Computed values

According to r²SCAN+rVV10, a ZnAl$_{2}$S$_{4}$(111) [Fd$\bar{3}$m]/SrIn$_{2}$P$_{2}$(0001) [P6$_{3}$/mmc] stack has an ideal work of separation of 1.31 J m⁻², a d$_{min}$ (film–substrate) of 2.46 Å and a potential step due to the interface dipole of -0.11 eV.

According to r2SCAN, La$_{2}$Ir$_{2}$Sn in C2/c, monoclinic has a resistivity–mean free path product along the worst axis of 42.8 ×10⁻¹⁶ Ω m².

According to HSEsol, NaLiCu$_{2}$Br$_{4}$ in I222, orthorhombic (remark: doubtful: it relaxed to a cell whose proportions differ from the given one's by over 8%) has a calculated electronic band gap of 3.26 eV.

According to r2SCAN, NiIr$_{8}$ in I4/mmm, tetragonal has an elastic constant C$_{11}$ of 649 GPa, an elastic constant C$_{12}$ of 181 GPa, an elastic constant C$_{13}$ of 245 GPa, an elastic constant C$_{33}$ of 584 GPa, an elastic constant C$_{44}$ of 236 GPa and an elastic constant C$_{66}$ of 161 GPa.

According to r²SCAN+rVV10, RbGaBr$_{3}$ in P2$_{1}$/c, monoclinic has a m$_{e}$* (18° from c*) of 1.4 m_e, an electron m* (∥ b) of 3.7 m_e and an effective mass m$_{n}$* for electrons 18° away from the a axis of 9.8 m_e.

According to LDA, CoPdNi$_{2}$ in R3m, rhombohedral (+1.2% (0001) biaxial strain) has a magnetic moment per atom of 0.83 Bohr magnetons per atom.

According to PBEsol, WFe2Ni5 in I4/mmm has a crystal density of 10.95 g/cm3, an average nearest-neighbour interatomic distance of 2.489 Å, a unit-cell edge length a of 4.979 Å, a unit-cell edge length c of 7.209 Å and an average nearest-neighbor distance at the 12-coordinate W site of 2.509 Å.

At the r²SCAN+rVV10 level, C2H6BaN4O5 in P21/c shows an energy above the convex hull of 157 meV atom⁻¹, a cohesion energy of 4.60 eV/atom and a crystal density of 2.71 g/cm3.

At the r²SCAN+rVV10 level, K2PtI6 in P4/mnc shows a calculated electronic band gap of 1.02 eV. In the lab, it shows an optical gap of 1.36 eV (powder).

At the Boltzmann equation in r²SCAN+rVV10, with S's mass set to 127.6 level, ScTeS in Cmcm, orthorhombic (temperature: 300, mass of: S, mass: 127.6) shows a r²SCAN BTE mode-averaged phonon linewidth normalized by frequency at 300 K with mass substitution on one element of 1.40 %, a share of κ$_{lat}$ due to interband phonon tunnelling at 300 K (r2SCAN, Boltzmann equation, mass substitution on one element) of 1.07 %, a Γ$_{4ph}$/Γ$_{total}$ of heat-carrying phonons at 300 K (r2SCAN, BTE, mass of one element changed) of 7.4 % and a phonon mean free path at 50% cumulative lattice thermal conductivity at 300 K (BTE, r2SCAN, one element's mass changed) of 27.9 nm.

According to r2SCAN, GdRuCu in Imma has a cell volume per atom of 17.1 Å^3/atom.

According to r²SCAN+rVV10, CaBi$_{3}$ in P$\bar{1}$, triclinic has a N(E$_{F}$) including spin-orbit coupling of 0.29 per eV per atom.

At the r2SCAN level, ZrAgZn$_{2}$ in Cmcm, orthorhombic shows a L* value of 79, a CIELAB a* (+ red, − green) of -1, a colour coordinate b* of 2 and a C* (CIELAB color) of 2.

According to r²SCAN with spin–orbit coupling, Cu$_{2}$In$_{2}$Se$_{3}$S in C2, monoclinic (remark: The undoped crystal's own electrons and holes change the coefficient by 10 μV/K or more up to 10¹⁸ per cm³ at 300 K, up to 10¹⁹ at 600 K and up to 10²⁰ at 900 K, and the second set's often at heavier doping and lower temperature too. Those values, of which some even have their sign reversed, hang on the gap, and on giving electrons and holes the same relaxation time. r2SCAN usually makes a gap too narrow. HSE06 gives these bands a gap of 0.85 eV) has a Seebeck coefficient S of the undoped material at 300 K of -183 μV/K, a Seebeck coefficient S of the undoped material at 600 K of -101 μV/K and a Seebeck coefficient S of the undoped material at 900 K of -77 μV/K.

According to r2SCAN, SrYBO$_{4}$ in P2$_{1}$/m, monoclinic has a highest lattice vibrational frequency of 1055 cm⁻¹ and a frequency of the uppermost LO branch as q → 0 of 1055 cm⁻¹.

At the r2SCAN level, CuPtAsS2 in Cmc21 shows a magnitude of C$_{Q}$(As) of 124 MHz and an As NQR frequency ν$_{NQR}$ (highest line) of 62.1 MHz.